| crystal | space group | case | observed | method | remark | result |
|---|---|---|---|---|---|---|
| Zn3Be2S5 | P2_1, no. 4 | - | - | HSE06 hybrid DFT | - | calculated direct band gap 4.39 eV; density 3.56 g/cm³; decomposition energy (negative if stable) 21 meV per atom |
| topaz (Al2SiO4F2) | - | - | - | HSE06 hybrid DFT | - | calculated direct band gap 8.08 eV; calculated energy gap including spin-orbit interaction 8.08 eV |
| Hf3TiGe7TcF32 | Cm, no. 8 | - | - | HSE06 hybrid DFT | - | calculated direct band gap 3.18 eV |
| Ba3InGa2O8 | C2/m, no. 12 | - | - | HSE06 hybrid DFT | - | calculated direct band gap 2.53 eV |
| C4H10CoKN2O7 | P2/c | - | - | HSE06 hybrid DFT | - | calculated direct band gap 5.22 eV; calculated energy gap including spin-orbit interaction 5.20 eV |
| GdMo5O8 | P2_1/c, no. 14 | - | - | HSE06 hybrid DFT | - | calculated direct band gap 1.50 eV |
| Li2MgN2H2 | Pbcn, no. 60 | - | - | HSE06 hybrid DFT | - | calculated direct band gap 3.78 eV; calculated energy gap including spin-orbit interaction 3.78 eV |
| Bi2ZrO5 | Pnma, no. 62 | - | - | HSE06 hybrid DFT | - | calculated direct band gap 2.41 eV; calculated energy gap including spin-orbit interaction 2.01 eV; calculated smallest direct gap including spin–orbit coupling (SOC) 2.01 eV |
| Gd5V2O12 | C2, no. 5 | - | - | HSE06 hybrid DFT | - | calculated direct band gap 2.92 eV |
| CsKNa2I4 | P2/m | - | - | r2SCAN+rVV10 | - | calculated direct band gap 4.21 eV; calculated energy gap including spin-orbit interaction 3.91 eV |
| LiSr3RhO6 | R-3c, no. 167 | - | - | HSE06 hybrid DFT | - | calculated direct band gap 1.28 eV |
| AgInSnSe4 | I-4 | - | AgInSnSe4 (tetragonal): band gap = 0.94 eV | HSE06 hybrid DFT | - | calculated direct band gap 1.56 eV; calculated energy gap including spin-orbit interaction 1.44 eV |
| Fe2(SeO3)3 | P63/m | - | - | HSE06+D3 | D3 may have made this false | calculated direct band gap 3.73 eV |
| Cs2PuI2Br4 | I4/mmm, no. 139 | - | - | HSE06 hybrid DFT | - | calculated direct band gap 1.84 eV |
| C28H34CuN4O6 | P-1 | - | - | r2SCAN+rVV10 | - | calculated direct band gap 2.23 eV |
| Na2AgSbCl8 | P2/m | - | - | HSE06 hybrid DFT | - | calculated direct band gap 1.30 eV; calculated energy gap including spin-orbit interaction 0.90 eV; calculated smallest direct gap including spin–orbit coupling (SOC) 1.29 eV |
| nickel disulfide | P2_1/c, no. 14 | - | NiS2 (pyrite, Pa-3): band gap = 0.3 eV | HSE06 hybrid DFT | - | calculated direct band gap 1.76 eV; calculated energy gap including spin-orbit interaction 1.39 eV; calculated smallest direct gap including spin–orbit coupling (SOC) 1.76 eV |
| Ag2CdIBr3 | P1, no. 1 | - | - | HSE06 hybrid DFT | - | calculated direct band gap 2.85 eV; calculated energy gap including spin-orbit interaction 2.69 eV; calculated smallest direct gap including spin–orbit coupling (SOC) 2.69 eV |
| Fr2CaAt4 | I4/mmm, no. 139 | - | - | r2SCAN+rVV10 | - | calculated direct band gap 3.43 eV; calculated energy gap including spin-orbit interaction 2.56 eV; calculated smallest direct gap including spin–orbit coupling (SOC) 2.56 eV |
| barium copper sulfur fluoride | P4/nmm, no. 129 | with r2SCAN cell and atomic positions | band gap = 3.2 eV (298 K, bulk sample, undoped) | HISS | - | calculated direct band gap 3.21 eV |
| CaGe2O5 | P-1, no. 2 | - | - | HSE06 hybrid DFT | - | calculated direct band gap 4.65 eV; calculated energy gap including spin-orbit interaction 4.62 eV |
| α-cesium molybdate | - | - | - | HSE06 hybrid DFT | - | calculated direct band gap 6.18 eV; calculated energy gap including spin-orbit interaction 6.18 eV |
| ZnIn2Te4 | I-4 | - | smallest direct gap = 1.87 eV (reflectivity) | HSE06, corrected for spin-orbit coupling | - | calculated direct band gap 1.41 eV |
| magnesium hexafluorosilicate | R-3, no. 148 | - | - | r2SCAN meta-GGA | - | calculated direct band gap 8.95 eV |
| TlLaCu2F8 | I422 | - | - | r2SCAN meta-GGA | - | calculated direct band gap 2.06 eV; calculated energy gap including spin-orbit interaction 1.98 eV |
| RbSc(SeO3)2 | P6_3mc, no. 186 | with r2SCAN cell and atomic positions | optical gap = 4.9 eV (298 K, UV-vis diffuse reflectance) | QSGW with the vertex | - | calculated direct band gap 8.20 eV |
| pyrite-type ZnSe2 | Pa-3 | - | - | HSE06 hybrid DFT | - | calculated direct band gap 2.00 eV; calculated energy gap including spin-orbit interaction 1.64 eV |
| wurtzite-derived Zn3MoN4 | - | - | - | GW (G0W0 from r2SCAN) | - | calculated direct band gap 3.57 eV; quasi-particle pole strength at the valence band top 0.76; quasiparticle residue at the bottom of the conduction band 0.77; calculated energy gap including spin-orbit interaction 3.33 eV; calculated smallest direct gap including spin–orbit coupling (SOC) 3.57 eV |
| Rb3LaSm2S6 | C2/m, no. 12 | - | - | HSE06 hybrid DFT | 4f levels left out | calculated direct band gap 3.53 eV |
| ZnMnAl4Se8 | P-4, no. 81 | - | - | HSE06 hybrid DFT | - | calculated direct band gap 3.32 eV |
| ZnInON | Pca2_1, no. 29 | - | - | HSE06 hybrid DFT | - | calculated direct band gap 1.34 eV |
| C4H8AgNO3S2 | P21/c | - | - | r2SCAN+rVV10 | - | calculated direct band gap 2.89 eV |